Compound; Space group; System; Theory; Remark; Result; observed
Zr3NbFe8; P-4m2; (211) surface; r2SCAN+rVV10; -; surface energy per unit area 2.7 J/m²; -
Sr2RhIrO8; P-1; -; DFT-r2SCAN; -; "mean Sr Bader volume 16.8 Å3; mean Rh Bader volume 10.3 Å3; mean Ir Bader volume 10.6 Å3; mean O Bader volume 14.7 Å3"; -
LaMg8Sb6; R-3; -; r2SCAN+rVV10; -; "closest Mg–Sb contact distance 2.81 Å; closest La–Sb contact distance 3.24 Å"; -
Fe6 La1 Pd2 Sb24 Tl1; P2; temperature: 300; DFT-r2SCAN; -; "max. principal κ_L (300 K, BTE, r2SCAN) 2.25 W/(m·K); directionally averaged lattice thermal conductivity κ_l at 300 K for a monoisotopic composition (Peierls–Boltzmann equation, r2SCAN) 2.14 W/(m·K); fractional four-phonon contribution to the inverse lifetime of heat-carrying phonons at 300 K from Boltzmann transport theory at the r2SCAN level 7.5 %; r2SCAN BTE mean free path Λ_50 at 50% thermal conductivity accumulation at 300 K 44.7 nm; r2SCAN phonon thermal conductivity in the a direction at 300 K from Boltzmann transport theory 2.25 W/(m·K); lattice thermal conductivity along the b axis at 300 K (BTE, r2SCAN) 2.00 W/(m·K)"; -
In1 Ru2 Y2; Immm; -; DFT-r2SCAN; -; "distance between nearest ruthenium atoms 2.42 Å; closest Ru–In contact distance 2.78 Å; closest Y–Ru contact distance 2.96 Å"; -
Ba2 Mg3 Zn6; Cmmm; -; DFT-r2SCAN; -; "PDOS(E_F) of barium 5d orbitals per eV per atom of Ba 1.16; PDOS(E_F) of zinc 3d orbitals per eV per atom of Zn 0.006"; -
antiperovskite Mn3AgN; Pm-3m; -; r2SCAN+rVV10; not the ground state; formation energy per atom -0.4 eV/atom; -
Au3 Cu1 Mg2; Cmmm; -; DFT-r2SCAN; -; "Im ε_inter at ħω = 3 eV 5.7; Im ε_inter at ħω = 5 eV 3.2"; -
NbAtCl3; Immm; -; r2SCAN+rVV10; -; energy offset between the first and second valence bands 0.34 eV; -
Ag2 Ge1 Ni1 S4; P1; -; r2SCAN shifted to the HSE06 gap; -; "principal index of refraction at λ = 589 nm with vibration direction 43° from c 3.13; n (λ = 589 nm, E at 39° to a) 3.27; principal index of refraction at λ = 589 nm with vibration direction 52° from c 3.46"; -
La4Ni3PtZn2; Cm; -; PET-OMat-S (machine-learned potential); -; formation energy per atom -0.5 eV/atom; -
ScRu2Ge; P4/mmm; -; DFT-r2SCAN; -; "elastic stiffness C11 307 GPa; elastic stiffness C12 173 GPa; elastic stiffness C13 126 GPa; elastic stiffness C33 334 GPa; elastic stiffness C44 78.1 GPa; elastic stiffness C66 117 GPa"; -
Gd1 Re4 Si2; Pnnm; neutral Re vacancy (V_{Re}), at (0.15, 0.39, 0), Wyckoff 4g, in the Re-rich regime; DFT-r2SCAN; -; energy of formation 2.9 eV; -
Au4 Ni1 Sc5; P4/mmm; -; DFT-r2SCAN; metallic, and in good metals electrons carry most of the heat; "bulk modulus divided by modulus of rigidity 2.86; longitudinal sound velocity v_L 4.23 km s⁻¹; v_t 2.07 km s⁻¹; Debye-averaged speed of sound 2.32 km s⁻¹; Debye temperature 261 K; amorphous limit of the lattice thermal conductivity 0.66 W/(m·K)"; -
Na3Sn2ClF6; R-3c; -; DFT-r2SCAN; -; "298 K rms displacement ⟨u_c²⟩^(1/2) of sodium atoms 0.159 Å; √⟨u_⊥c²⟩ of Na at 298 K 0.136 Å; 298 K rms displacement ⟨u_c²⟩^(1/2) of tin atoms 0.129 Å; √⟨u_⊥c²⟩ of Sn at 298 K 0.141 Å; 298 K rms displacement ⟨u_c²⟩^(1/2) of chlorine atoms 0.149 Å; √⟨u_⊥c²⟩ of Cl at 298 K 0.215 Å"; -
Ir4 Mg1 Y1; F-43m; -; DFT-HSE06; -; theoretical band-gap energy 0.0 eV; -
Cl6 Fr2 V1; I4/mmm; -; r2SCAN+U+rVV10; -; V/N 30 Å³/atom; -
Ga1 Nb1 O6 Sr2; Fm-3m; -; PBE0; -; "theoretical smallest direct band-gap energy E_g,dir 5.72 eV; theoretical band-gap energy (incl. SOC) 5.68 eV; crystallographic density D_x 5.89 g/cm^3; decomposition energy (negative if stable) -7 meV per atom"; Ga1 Nb1 O6 Sr2 (I4/m): band gap = 3.8 eV (powder, diffuse reflectance)
Ba1 Hf1 S4 Sr1; Cmmm; biaxial ε_∥ = -0.5%, (001) plane; DFT-PBEsol; -; V/N 26 Å³/atom; -
In4 Pd1 Pt1 Y2; Amm2; -; DFT-r2SCAN; -; resistivity × MFP, worst axis 32.5 ×10⁻¹⁶ Ω m²; -
L12 TaIr3; Pm-3m; evaluated at temperature T = 600 K; DFT-r2SCAN; "metallic, and in good metals electrons carry most of the heat; by r2SCAN, their part is 94 W/(m K) at 300 K; the lattice part leaves out scattering by electrons, so may be too high"; "phonon thermal conductivity 17 W/(m·K); κ_L (isotopically pure) 17 W/(m·K); κ_lat (grain size 100 nm) 13 W/(m·K); lattice thermal diffusivity (D_lat) 6.0 mm²/s; isochoric heat capacity per unit volume 2.77 MJ/(m³ K); heat-capacity-weighted anharmonic phonon linewidth as a percentage of frequency 0.48"; -
Ge2 Mn1 Ru1 Y1; I-4m2; -; MACE-MPA-0 (machine-learned potential); -; lowest optical-branch frequency at the BZ center (negative for an imaginary mode) 89.08 cm-1; -
C10H6Te2; P-1; -; r2SCAN+rVV10; -; energy offset between the first and second valence bands 0.02 eV; -
Ca1 F10 Te2; C2/c; CB electrons; HSE06 + spin-orbit coupling; -; "thermoelectric power at 300 K and a carrier density of 1e+18 cm⁻³ -621 μV/K; thermoelectric power at 300 K and a carrier density of 1e+19 cm⁻³ -424 μV/K; thermoelectric power at 300 K and a carrier density of 1e+20 cm⁻³ -232 μV/K; thermoelectric power at 300 K and a carrier density of 1e+21 cm⁻³ -75 μV/K"; -
paraelectric SbSI; -; geometry from r2SCAN plus rVV10 nonlocal correlation; r2SCAN with spin-orbit coupling, by independent particles and with the shift to HSE06's gap, at long wavelengths; -; "refractive index n 3.11; birefringence magnitude 0.670"; SbSI (phase not stated): refractive index = 3.63 (single crystal, at 633 nm, middle principal value)
Cu1 Ga4 Ir3 Y2; P-4m2; -; DFT-r2SCAN; -; "V_zz(Y) 5.87 ×10²¹ V/m²; Y quadrupolar asymmetry parameter η_Q 0.10; V_zz(Cu) 3.00 ×10²¹ V/m²; Cu quadrupolar asymmetry parameter η_Q 0.00; absolute value of eQV_zz/h at the copper nucleus 16.0 MHz; highest nuclear quadrupole resonance frequency of copper 7.99 MHz"; -
La1 Mg2 Ni3; P6/mmm; -; DFT-r2SCAN; metallic, and in good metals electrons carry most of the heat; "bulk modulus divided by modulus of rigidity 1.98; longitudinal sound velocity v_L 4.93 km s⁻¹; v_t 2.71 km s⁻¹; Debye-averaged speed of sound 3.02 km s⁻¹; Debye temperature 344 K; amorphous limit of the lattice thermal conductivity 0.84 W/(m·K)"; -
Au5 Bi1 Ca6; Cmmm; -; DFT-r2SCAN; -; "elastic stiffness C44 22.1 GPa; elastic stiffness C55 27.2 GPa; elastic stiffness C66 22.7 GPa"; -
Co1 Cu1 O6 Y2; R-3; -; BEEF-vdW; doubtful; maximum site-projected spin moment 0.654 Bohr magnetons; -
Mo6 S8 Sb1; R-3; -; DFT-r2SCAN; -; "volume-specific absorption cross-section σ_abs/V of a small sphere in H₂O (400–700 nm) 8.1 μm²/μm³; volume-specific absorption cross-section σ_abs/V of a small sphere in H₂O (700–1350 nm) 5.4 μm²/μm³"; -
Fe1 Mg2 O6 Pt1; R3; evaluated at temperature T = 600 K; r2SCAN+U; -; "50% thermal conductivity accumulation frequency at 100 nm grain size 86 cm-1; 90% thermal conductivity accumulation frequency at 100 nm grain size 213 cm-1"; -
Cu1 Rh2 Sn2; Pmma; -; DFT-r2SCAN; -; average interband contribution to Im(ε) in the 800–2500 nm range 25; -